PBE0+SOC predicts that MgSeO4 (I-4) (+0.75% biaxial strain in the (001) plane) has a theoretical direct gap Eg,dir of 7.062 eV.

r²SCAN+rVV10 gives RuBr3F (P2/c, monoclinic) a volume per atom of 29.3 A^3/atom.

r²SCAN predicts that Ra2ScPuO6 (Fm-3m, cubic) has a dNN(Sc–O) of 2.13 Å, a dNN(Pu–O) of 2.14 Å and a dNN(Ra–O) of 3.03 Å.

r²SCAN predicts that Pd4In3 (R-3, rhombohedral) has a shear modulus G of 20.4 GPa, a modulus of elasticity of 58.2 GPa, a Poisson's coefficient ν of 0.42, a ρ_calc of 10.7 g/cm³, a modulus of hydrostatic compression of 126 GPa and a universal anisotropy factor AU of 19.

r²SCAN predicts that CuZnSe2 (Cm, monoclinic) has a wavelength at the reflectance minimum of 550 nm and a reflectivity at the bottom of the spectral dip of 5 %.

r²SCAN+D3(BJ)-ATM gives a (10-10)-oriented surface of Mg5Bi (R32, rhombohedral) (6.4-Å-thick slab) (remark: doubtful: it includes the strain energy of another functional's geometry) a γ_surf of 0.68 J/m^2.

r²SCAN gives Co6Ge2Si (Amm2, orthorhombic) an ωp of 2.16 eV, a vF,rms of 2.17 ×10⁵ m/s, a product of resistivity and mean free path of 23.7 ×10⁻¹⁶ Ω m², a lowest plasma frequency ωp of 1.34 eV, an ωp,max of 3.23 eV and a ρλ along the most favorable axis of 10.7 ×10⁻¹⁶ Ω m².

r²SCAN shifted to the HSE06 gap predicts that KY(SO4)2 (R-3) has an energy at which direct absorption first reaches 1 per micrometre of 7.79 eV, a theoretical onset energy in excess of the band gap Eg of 0.10 eV, an energy at which direct absorption first reaches 10 per micrometre of 7.84 eV, an α_dir(589 nm) of 0.00 per μm and a η_max of an ideal 0.5 μm thick solar cell (direct transitions only) of 0.0 %.

r²SCAN predicts that HfNbNi6 (P-6m2, hexagonal) (remark: metallic, and in good metals electrons carry most of the heat) has a ratio of bulk modulus to shear modulus of 2.42, a longitudinal sound velocity of 5.64 km/s, a speed of sound (transverse waves) of 2.91 km/s, a mean sound velocity vm of 3.26 km/s, a TD of 421 K and a κph,min of 1.2 W/m·K.

r²SCAN gives lithium hexafluoroiridate(IV) (Li2IrF6) (P42/mnm, tetragonal) an effective hole mass parallel to the ab plane of 5.6 m_0.

r²SCAN+rVV10 gives MgSb2Te4 (R-3m, rhombohedral) a volume per atom of 31.6 A^3/atom.

HSE predicts that the N-vacancy pair (N(O)–V(Sc)) in bixbyite scandium oxide (remark: shallow levels aren't counted) has a q_max (most positive stable charge) of 4 e and a lowest stable charge state of -4 e.

r²SCAN+U predicts that MgZnNiMnTi4O12 (P1, triclinic) has a theoretical direct gap Eg^dir of 2.46 eV.

HISS gives RbAgS3 (C2/c, monoclinic) a theoretical Eg of 2.76 eV.

SevenNet-l3i5 (machine-learned potential) predicts that Ge2N2O (I4/mmm, tetragonal) has a lowest q = 0 optical phonon frequency ν_opt (minus sign if imaginary) of 87.89 cm⁻¹.

r²SCAN predicts that LaZr2Zn (P4mm, tetragonal) has a 450 nm reflectance of 58 %, a 550 nm reflectance of 61 %, a 633 nm reflectance of 65 % and a 650 nm reflectance of 65 %.

MACE-MPA-0 (machine-learned potential) predicts that a neutral Al vacancy (site 1 of 4) in Al7As4Sb3 (Imm2) (28-atom cell, from the pure elements) has a formation energy of 2.46 eV.

r²SCAN predicts that LaHfNi2Si2 (P-3m1) has a theoretical band gap with SOC of 0.00 eV.

HSE gives Pb2MgSe3 (Immm, orthorhombic) a theoretical direct gap Eg,dir of 1.643 eV.

r²SCAN gives La2MoSiO8 (P21/c, monoclinic) (T = 300 K) a third-order force as a percentage of the second-order force for classical thermal displacements of 14, a four-phonon percentage of the total scattering rate of heat-carrying phonons of 9 and a wave-like tunneling share of κL in percent of 33.

r²SCAN+rVV10 predicts that Na2MnZr2Se6 (C2/m) has a largest sphere-integrated spin magnetic moment of 4.40 μ_B.

r²SCAN gives Ti5NbZn4 (P4/mmm) an ωp of 2.15 eV, a vF,rms of 2.38 ×10⁵ m/s, a product of resistivity and mean free path of 27.1 ×10⁻¹⁶ Ω m², a lowest plasma frequency ωp of 1.18 eV, an ωp,max of 2.49 eV and a ρλ along the most favorable axis of 20.5 ×10⁻¹⁶ Ω m².

Experiment gives FeB (Pnma) an ordered moment of 1.1 μB (for Fe, 4 K, magnetisation). r²SCAN gives iron monoboride (FeB) (Cmcm, orthorhombic) a density of states within about 0.4 eV of the Fermi energy of 0.477 states/eV per atom, a spin polarization around the Fermi energy of -48.67 % and a largest on-site spin moment of 2.050 μ_B.

HSE gives the (107) surface of Ca4Bi2O (I4/mmm) (ending in half a plane of CaBi2 over Ca, from the bulk band edges) a surface ionisation energy of 3.69 eV.